1. Co4Mn3Fe (Im-3m): PBEsol speed of sound (longitudinal, polycrystalline) 6.634 km/s, transverse sound velocity v<sub>t</sub> of the polycrystalline aggregate 3.660 km/s, Debye temperature derived from elastic moduli 544.1 K
2. La<sub>5</sub>B<sub>4</sub>N<sub>9</sub> (Pbcm), absolute temperature 300 K: r2SCAN a-axis lattice thermal conductivity of a single 100 nm grain 1.5 W/m·K, intragranular κ<sub>lat</sub> along the b axis (grain size 100 nm) 1.5 W/m·K, grain-interior phonon thermal conductivity parallel to c at 100 nm grain size 1.8 W/m·K
3. Y<sub>3</sub>Ni<sub>2</sub>Sn<sub>7</sub> (Cmmm): r2SCAN ρλ along the worst axis 40.2 ×10⁻¹⁶ Ω m²
4. SrTaO<sub>2</sub>N (Cc): r2SCAN vibrational contribution to the free energy at 50 K 60 meV atom⁻¹, vibrational contribution to the free energy at 100 K 58 meV atom⁻¹, vibrational contribution to the free energy at 200 K 46 meV atom⁻¹, vibrational contribution to the free energy at 298 K 26 meV atom⁻¹, vibrational contribution to the free energy at 600 K -72 meV atom⁻¹, vibrational contribution to the free energy at 1000 K -258 meV atom⁻¹
5. Rb3CaCd2F9 (P-3m1): r2SCAN shifted to the HSE06 gap E<sub>onset</sub> (direct absorption, α = 1/μm) 7.01 eV, calculated absorption onset relative to the band gap 0.66 eV, E<sub>onset</sub> (direct absorption, α = 10/μm) 7.74 eV, direct optical absorption coefficient α at λ = 589 nm 0.00 per μm, ideal solar conversion efficiency of a 0.5 micron thick PV cell without phonon-assisted absorption 0.0 %
6. argyrodite Li<sub>6</sub>PSe<sub>5</sub>Cl: LDA volume per atom 23 Å³ per atom
7. amorphous Ga8Te71Se21: r2SCAN+rVV10 gravimetric density 5.445 g/cm^3, elastic modulus 19.763 GPa, mean coordination number 2.400, avg. bond length 2.700 angstrom
8. Sr2PtGe (P21/m): r2SCAN volume per atom 29 Å³ per atom
9. NaMoSbO<sub>5</sub>(120) slab (P2<sub>1</sub>/c), outermost layer O, subsurface O, Mo, Na, O, O and SbO: r2SCAN surface energy γ 0.4 J/m2
10. Pb2YSbO6 (Fm-3m): HSE06 volume per atom 14 Å³ per atom [lab value: Pb2YSbO6 (C2/c): volume = 14.33 Å³/atom (300 K, diffraction)]
11. ZrRhIrPt (Pmmm): r2SCAN N_4d(E<sub>F</sub>) of Zr in states/(eV·Zr atom) 0.20, N_4d(E<sub>F</sub>) of Rh in states/(eV·Rh atom) 0.62, N_5d(E<sub>F</sub>) of Ir in states/(eV·Ir atom) 0.60, N_5d(E<sub>F</sub>) of Pt in states/(eV·Pt atom) 0.34
12. Ti<sub>4</sub>CoPd (P4/mmm): r2SCAN+rVV10 average vacancy-set energy 1.65 eV
13. melilite-type Sr<sub>2</sub>MgGe<sub>2</sub>O<sub>7</sub>, electrons: r2SCAN+SOC Seebeck coefficient at 900 K and a carrier concentration of 1e+18 cm⁻³ -528 μV/K, Seebeck coefficient at 900 K and a carrier concentration of 1e+19 cm⁻³ -332 μV/K, Seebeck coefficient at 900 K and a carrier concentration of 1e+20 cm⁻³ -152 μV/K
14. Pbcn W2C(101) on Pbam Pb3O4(110): r2SCAN+rVV10 shortest interatomic distance across the interface 1.80 angstrom, interfacial dipole 0.149 eV
15. Cs<sub>2</sub>NaInBr<sub>6</sub> (Fm-3m): HSE06 calculated minimum direct band gap 3.113 eV
16. Ba3Lu4O9 (R32), holes: r2SCAN+SOC (remark: The holes are so heavy that they may hop rather than move in bands, which the calculation assumes) Seebeck coefficient at 300 K and a carrier concentration of 1e+18 cm⁻³ 727 μV/K, Seebeck coefficient at 300 K and a carrier concentration of 1e+19 cm⁻³ 529 μV/K, Seebeck coefficient at 300 K and a carrier concentration of 1e+20 cm⁻³ 334 μV/K, Seebeck coefficient at 300 K and a carrier concentration of 1e+21 cm⁻³ 154 μV/K
17. Mg<sub>2</sub>Co<sub>3</sub>O<sub>8</sub> (P6<sub>3</sub>mc), absolute temperature 600 K: r2SCAN+U cubic force at classical thermal amplitudes (% of harmonic) 18, four-phonon percentage of the total scattering rate of heat-carrying phonons 5, Wigner coherence term as a percentage of total κ<sub>L</sub> 6
18. Ag2InAlO4 (P-3m1), In vacancy: r2SCAN with HSE06 band edges (remark: further charges may be stable) ZPL energy for electron capture by the -2 charge state 0.82 eV
19. VNiPd<sub>4</sub> (C2/m): r2SCAN ρλ along the worst axis 12.7 ×10⁻¹⁶ Ω m², spin polarization of the current -25 %
20. K2C6O4Br2·2H2O (P21/c): r2SCAN+rVV10 and r2SCAN valence-band Fröhlich constant 7.93, ⟨ħω_LO⟩ 31 meV
21. WMnIr2 (P4/mmm): r2SCAN unscreened Drude plasma energy 5.74 eV, solar absorptivity of the opaque material 38 %, VLT (10 nm film) 9 %, hyperbolic spectral bandwidth Δ(ħω) 0.00 eV, average interband ε₂ between 800 and 2500 nm 29
22. rhombohedral FeF3 (R-3c), (01-12) surface: r2SCAN+U (remark: may be polar) surface energy γ 1.3 J/m2
23. Cs3Bi4 (Immm): r2SCAN+rVV10 calculated band gap 0.0 eV
24. Ti<sub>3</sub>Ni<sub>3</sub>PdAs<sub>4</sub> (Pm): r2SCAN (remark: metallic, and in good metals electrons carry most of the heat) Pugh's ductility index (B/G) 2.28, compressional wave velocity 5.68 km/s, transverse elastic wave velocity v<sub>t</sub> 2.99 km/s, mean sound velocity v<sub>m</sub> 3.34 km/s, Θ<sub>D</sub> 403 K, κ<sub>min</sub> 1.1 W/m·K
25. KSnSeS<sub>2</sub> (P1): r2SCAN ⟨d<sub>NN</sub>⟩ for Se 2.544 angstrom
26. calcite CaCO3 (R-3c), O 1s core level, reference: IrO2, in space group 136: r2SCAN BE relative to the VBM 530.00 eV, core-level binding energy shift 0.00 eV, core-level binding energy shift due to initial-state effects -2.98 eV, final-state screening contribution to the chemical shift 2.98 eV
27. cubic Laves phase YbRh<sub>2</sub>, neutral Rh antisite on the Yb site (Rh<sub>Yb</sub>), 24-atom cell, Yb-rich growth conditions: HSE06 (remark: doubtful: it includes the strain energy of another functional's geometry) E<sub>form</sub> 0.7 eV
28. SrZnOTe (Cmc2<sub>1</sub>): PBEsol+D3 (remark: doubtful: it includes the strain energy of another functional's geometry) formation enthalpy -1.6 eV per atom
29. NaBa<sub>4</sub>Sb<sub>3</sub>O<sub>12</sub> (Im-3m), vacant Na site (Va<sub>Na</sub>), optimal growth conditions for forming the defect: r2SCAN with HSE06 band edges (remark: further charges may be stable) formation energy in the +1 charge state with the Fermi level at the valence band maximum 2.40 eV, formation energy in the 0 charge state with the Fermi level at the valence band maximum 2.08 eV, formation energy in the -1 charge state with the Fermi level at the valence band maximum 2.76 eV
30. Zn2SnGeN4 (Pmn21), holes: HSE06+SOC Seebeck coefficient at 600 K and a carrier concentration of 1e+18 cm⁻³ 632 μV/K, Seebeck coefficient at 600 K and a carrier concentration of 1e+19 cm⁻³ 435 μV/K, Seebeck coefficient at 600 K and a carrier concentration of 1e+20 cm⁻³ 248 μV/K, Seebeck coefficient at 600 K and a carrier concentration of 1e+21 cm⁻³ 124 μV/K
31. BiIn<sub>3</sub>S<sub>6</sub> (P2<sub>1</sub>/m): r2SCAN+SOC intrinsic conductivity per unit relaxation time (σ/τ) along the best-conducting principal axis at T = 900 K 0.00091 ×10¹⁸ per Ω m s
32. ordered K<sub>0.5</sub>Na<sub>1.5</sub>O (Imma): r2SCAN alloy formation enthalpy from the P42/mnm parent compounds K<sub>2</sub>O and Na<sub>2</sub>O 26.96 meV atom⁻¹